Simulation summary

formula; symmetry; system; method; result; measured
Cu₂ZnGeTe₄; Ama2; uniaxially strained by +1.5% along [010], zero transverse strain; HSE06; calculated Eg^dir 0.319 eV; -
SrCa₂Ga₄O₉; R32; fixed SrCa₂In₄O₉ cell; HSE06; calculated Eg^dir 2.614 eV; -
Hf₃TiS₄Se₄; P3̄m1; (0001) plane strained biaxially by +0.5%; HSE06+D3(BJ); calculated Eg^dir 0.832 eV; -
BeCd₆Se₇; R3; -; GGA-PBEsol; calculated Eg^dir 0.801 eV; -
Mg₂SbN₃; Cmc2₁; fixed Mg₂AsN₃ cell; DD-RSH-CAM; calculated Eg^dir 3.878 eV; -
monoclinic HfO2; P21/c; +3% uniaxial strain along [001], other dimensions held; HSE06; calculated Eg^dir 5.795 eV; unstrained HfO2 (monoclinic, P21/c): smallest direct gap = 5.61 eV (powder, 300 K, diffuse reflectance)
ScAlN₂; P4/mmm; at 4 GPa; DD-PBE0; calculated Eg^dir 1.339 eV; -
CuNCO; Cm; -; HSE06; "calculated Eg^dir 4.370 eV; mh* (harmonic average over directions) 2.987 m₀"; -
HfOS; P2₁3; uniaxial strain ε = -3% along [001]; HSE06@PBE; calculated Eg^dir 4.737 eV; -
TiMnO₃-II; -; (0001) plane strained biaxially by -1.6%; GGA-PBEsol; calculated Eg^dir 0.721 eV; -
GeBr₄; I4̄2m; at 3 GPa; RS-DDH; calculated Eg^dir 4.859 eV; -
Sn₂STe; Pmc2₁; -; HSE06; calculated Eg^dir 0.989 eV; -
MgSe₂; Pnnm; fixed MgTe₂ cell; HISS+SOC; calculated Eg^dir 2.063 eV; -
AlB2N3; Cm; at 12 GPa; DD-r2SCANH; calculated Eg^dir 5.305 eV; -
ZnSe; I4/m; -; N12; calculated Eg^dir 1.456 eV; ZnSe (F-43m): band gap = 2.8 eV (bulk)
N; C2/m; at 0.5 GPa; HLE16; calculated Eg^dir 7.965 eV; N2 (Pa-3): optical gap = 8.5 eV (film, 6 K, VUV absorption)
Tl₂RbAsF₆; Fm3̄m; -; HSE06; "calculated Eg^dir 3.952 eV; median photon energy of the optical transitions 9.019 eV"; -
NaLi₂BiCl₆; R3; fixed NaLi₂BiBr₆ cell; DD-RSH-CAM; calculated Eg^dir 6.720 eV; -
Zr₃S₂Se₄; P3̄m1; -; DD-r2SCANH; calculated Eg^dir 1.578 eV; -
CuAg₃Cd₂Ge₂S₂Te₆; P1; at 2 GPa; r²SCAN; calculated Eg^dir 0.395 eV; -
chalcopyrite-type CuPN₂; -; -; r2SCAN50; calculated Eg^dir 7.052 eV; -
PNO; Cc; -; HSE06; "calculated Eg^dir 7.211 eV; Voigt–Reuss–Hill shear modulus 58.74 GPa; VRH Young's modulus 129.7 GPa; ν (Hill average) 0.104; isotropic aggregate VP 7.093 km/s; aggregate shear-wave velocity VS 4.715 km/s"; -
Cu₂ZnSnS₄; Fmm2; -; B3PW91; calculated Eg^dir 1.473 eV; -
Be₂SnSiAs₄; I4̄; (110)-plane biaxial strain: +1.6%, cell clamped out of plane; GW (G₀W₀@r2SCAN); calculated Eg^dir 1.614 eV; -
Pb3CdSe4; Amm2; on the lattice of Pb3CdS4; HSE06; calculated Eg^dir 0.921 eV; -
AgAlS2; Amm2; -; HSE06; calculated Eg^dir 1.086 eV; AgAlS2 (I-42d): band gap = 3.13 eV (single crystal, room-temperature gap)
Bi₃AsSe₆; R3m; (0001) plane strained biaxially by -1%; AK13; calculated Eg^dir 0.776 eV; -
Rb2RuO2Cl4; I4/mmm; -; evGW@r2SCAN; calculated Eg^dir 5.182 eV; -
B₄PAsSb₂; Pmm2; -; TPSS; calculated Eg^dir 0.254 eV; -
MgCd₃Te₄; Pmm2; +2.4% shear, axes [001] and [010]; r²SCAN; calculated Eg^dir 1.533 eV; -
Sr₂CuInO₃Se; P4/nmm; -; GW (G₀W₀@r2SCAN); calculated Eg^dir 1.466 eV; band gap = 1.88 eV (powder, diffuse reflectance)
Ba₃ZnO₄; Amm2; -; DD-r2SCANH; "calculated Eg^dir 4.058 eV; median photon energy of the optical transitions 10.08 eV"; -